Simulation summary

## PaBa₂K₃Se₆ [C2/m]
r2SCAN+rVV10 results
volume: 33 Å³ per atom

## rocksalt manganese(II) oxide [Fm-3m]
r2SCAN+U results
bulk modulus: 161 GPa
experiment: bulk modulus 147.27 GPa (rock salt, 296 K, adiabatic, pulse ultrasonics)

## RbH₃P₂O₆ [P-1]
r2SCAN results
electrons per atom (filled shells, O 2p): 5.0
band centre from the valence band top (filled shells, O 2p): -3.10 eV

## Al₅InAs₃P₃ [P3m1], -1.5% uniaxial strain along [11-20]
r2SCAN results
hole mass (harmonic mean over directions): 0.320 m_e
energy relative to the unstrained cell: 1.930 meV/atom
uniaxial stress, positive in tension: -1.837 GPa

## CdCuRb₂F₆ [P4/mmm]
HSE06 results
sizes of the largest moments within atomic spheres (Cu): 0.84 μB

## In₃CuLu [I4mm]
PET-MAD-S 1.6 (machine-learned potential) results
energy of formation: -0.2 eV per atom

## Ruddlesden-Popper Sr2TiO4 [I4/mmm]
HSE06 results
calculated least direct gap: 3.71 eV
calculated band gap with spin-orbit coupling: 3.52 eV
experiment: band gap 3.25 eV (powder, photoelectrochemical photocurrent spectrum)

## AlPtCa [P4/nmm]
r2SCAN results
volume: 21 Å³ per atom
experiment: AlPtCa (Pnma): volume 19.82 Å³/atom (293 K, diffraction)

## Y₃ONS₂ [C2/m], phosphorus at the sulfur position, site 4i at 0.36 0 0.53
DD-RSH-CAM results
transition level above valence band (+3/+2): 1.01 eV
transition level below conduction band (+3/+2): 2.79 eV
transition level above valence band (0/-1): 1.60 eV
transition level below conduction band (0/-1): 2.21 eV

## La3Ni13B2 [P6/mmm], dilute O solute on B's site
r2SCAN results
heat of solution at saturation: 4.24 eV
change of volume: -0.2 Å³ per solute atom

## Hf2NbSnS8 [P2/m]
TPSS results
remark: doubtful: it includes the strain energy of another functional's geometry
energy of formation: -1.1 eV per atom

## NiMg₂S₄ [Cmmm]
TPSS results
remark: doubtful: the gap is so narrow that the bands may be inverted
mean electron mass: 0.41 electron masses